DFT results

We ran DFT (PBE) on Pb3 Sr5 in I4/mmm and found that its enthalpy of formation is -0.3 eV per atom.
When Ge substituting for Al in wurtzite AlN in P63mc (under -0.5% of biaxial strain in the (0001) plane, 1 in 18) is calculated with r2SCAN+rVV10, the largest atomic spin magnetic moment is 0.194 μ_B.
We ran DFT (r2SCAN) on fcc Ca in Fm-3m and found that its mean density of states in a window of roughly ±0.2 eV centred on EF is 1.175 states/eV per atom, its ⟨vF⟩ is 4.595 10⁵ m/s, its orientationally averaged unscreened plasma frequency is 4.635 eV and its (ρλ)_avg over directions is 12.71 10⁻¹⁶ Ω m².
When Ba1 Ga1 H1 Sn1 in P3m1 is calculated with PET-OMAD-S (machine-learned potential), the shear modulus (VRH average) is 26.14 GPa, the VRH Young's modulus is 64.27 GPa, the elastic stiffness coefficient c11 is 93.39 GPa, the elastic stiffness coefficient c12 is 24.30 GPa, the elastic stiffness coefficient c13 is 24.80 GPa and the elastic stiffness coefficient c33 is 44.00 GPa.
When O3 Sc1 Ti2 in P-62m is calculated with r2SCAN+rVV10, the atomic volume is 11 A^3/atom.
When Al1 K1 Ni2 O6 in P1 is calculated with r2SCAN+rVV10, the magnetic moment per atom is 0.0 μ_B/atom.
When Nb2SnC MAX phase in P63/mmc is calculated with DFT (r2SCAN), the magnetic moment per atom is 0.0 μ_B/atom.
We ran hybrid DFT (HSE06) on Ag1 As1 Sr1 in P6_3/mmc and found that its calculated energy gap is 0.4 eV.
We ran DFT (PBE) on a V_{Ge}^{0} center (site 2 of 2) in Ge1 Si4 in Cm (30-atom cell, Ge-rich) (remark: doubtful: it includes the strain energy of another functional's geometry) and found that its formation enthalpy is 3.0 eV.
We ran r2SCAN+rVV10 on K3OCl in Pnma and found that its wavenumber of the softest optical phonon is 41 cm⁻¹, its highest zone-centre phonon wavenumber with the longitudinal-optical (LO) correction is 350 cm⁻¹ and its frequency of K vibrating in phase with its periodic images is 129 cm⁻¹.
We ran DFT (r2SCAN) on Cu1 La1 Sb2 in P4/nmm and found that its magnetic moment per atom is 0.0 μ_B/atom.
When a two-dimensional crystal of Ga2 S1 Se1 in P6_3mc (2 layers) is calculated with PET-OMat-S+D3(BJ) (machine-learned potential), the cleavage energy is 0.3 J m⁻².
We ran rev-vdW-DF2 on a sheet of PbBrI in R3m (1 layer) and found that its cleavage energy is 0.2 J m⁻².
When Cd4 S1 Se3 in P-43m is calculated with PBE0, the calculated energy gap is 2.3 eV.
When Ag1 Ba1 N3 Np1 in Cmcm is calculated with DFT (r2SCAN), the atomic volume is 18 A^3/atom.
When Cl6 K2 Ti1 in I4/m is calculated with r2SCAN+rVV10, the atomic volume is 25 A^3/atom. In the lab, Cl6 K2 Ti1 (Fm-3m) shows a volume of 26.08 Å³/atom (diffraction).
When Ta6Zn17 in P-3m1 is calculated with DFT (r2SCAN), the magnetic moment per atom is 0.0 μ_B/atom.
We ran DFT (PBEsol) on fluorite-type SrCl2 (+2% biaxial strain in the (001) plane) and found that its ρ_calc is 3.112 g/cm³, its mean nearest-neighbour (NN) spacing is 3.018 Å, its shortest center-to-vertex distance in the Cl coordination polyhedron is 3.018 Å, its longest Cl bond length in the first coordination shell is 3.018 Å and its strain along the (001) plane normal is -1.083 %. Measurements on unstrained SrCl2 (fluorite, Fm-3m) find a density of 3.052 g/cm³ (300 K, X-ray density).
We ran HSE06+D3 on Br1 I1 Se1 Zn2 in Imm2 and found that its calculated minimum direct band gap is 2.94 eV, its ρ_calc is 5.01 g/cm³ and its formation energy with respect to competing phases is 11 meV atom⁻¹.
We ran DFT (PBEsol) on F1 Li1 (at 5 GPa) (remark: without LO-TO splitting) and found that its highest optical phonon frequency at Γ is 367 cm⁻¹. In experiments on F1 Li1 (Fm-3m) at ambient pressure, the highest zone-centre phonon is 305.2 cm⁻¹.
We ran HSE06@PBE on rock salt PbSe in Fm-3m (+1.5% uniaxial strain along [001]) and found that its calculated energy gap is 0.6 eV. Measurements on unstrained PbSe (NaCl type, Fm-3m) find a band gap of 0.26 eV (at L).
We ran RPBE on γ-TiAl and found that its calculated energy gap is 0.0 eV. When TiAl (phase not stated) is measured, the band gap is 0 eV (metallic, no gap).
When As4 Mg1 Mn4 Zn1 in I-42m is calculated with r2SCAN+rVV10, the atomic volume is 21 A^3/atom.
When Mo3 S10 Ti2 in P3m1 is calculated with DFT (r2SCAN), the plasmonic FOM (−Re ε/Im ε) at 633 nm is 0.00, the optical reflectance for 633 nm light is 32 %, the visible light transmittance of a film 10 nm thick is 45 %, the reflectance contrast between polarisations at 633 nm is 9 points and the CIELAB a* − b* is 11.
We ran r2SCAN+U on Li5Fe3Ga2O10 in Pm and found that its ρ_calc is 3.86 g/cm³.
We ran r2SCAN+D4 on YTeI in Pmmn and found that its magnetic moment per atom is 0.0 μ_B/atom.
We ran DFT (r2SCAN) on LiNbO3-type MnSnO3 and found that its atomic volume is 12 A^3/atom. When MnSnO3 (R-3) is measured, the volume is 12.02 Å³/atom (diffraction).
When B2 P1 Sb1 in R3m (+3% biaxial strain in the (0001) plane) is calculated with DFT (PBEsol), the lattice parameter a is 3.556 Å, the unit-cell parameter c is 16.87 Å, the ρ_calc is 4.703 g/cm³, the mean nearest-neighbour (NN) spacing is 2.054 Å, the shortest center-to-vertex distance in the P coordination polyhedron is 1.935 Å and the longest P bond length in the first coordination shell is 2.137 Å.
When La4 Mn2 O12 Pd1 Rh1 in P-1 is calculated with r2SCAN+U, the ρ_calc is 7.11 g/cm³.
We ran hybrid DFT (HSE06) on TlAgHgI4 in I-4 and found that its calculated minimum direct band gap is 2.98 eV, its ρ_calc is 4.98 g/cm³ and its formation energy with respect to competing phases is 27 meV atom⁻¹.
We ran DFT (PBEsol) on SrCd2Si2 in P-3m1 and found that its mean density of states in a window of roughly ±0.2 eV centred on EF is 0.611 states/eV per atom, its orientationally averaged unscreened plasma frequency is 4.430 eV, its in-plane Drude plasma frequency is 4.511 eV, its c-axis Drude plasma frequency is 4.264 eV, its (ρλ)_avg over directions is 14.44 10⁻¹⁶ Ω m² and its (ρλ)_ab is 13.82 10⁻¹⁶ Ω m².
We ran DFT (r2SCAN) on As2 Cu1 K1 Mn2 in I4/mmm and found that its atomic volume is 23 A^3/atom.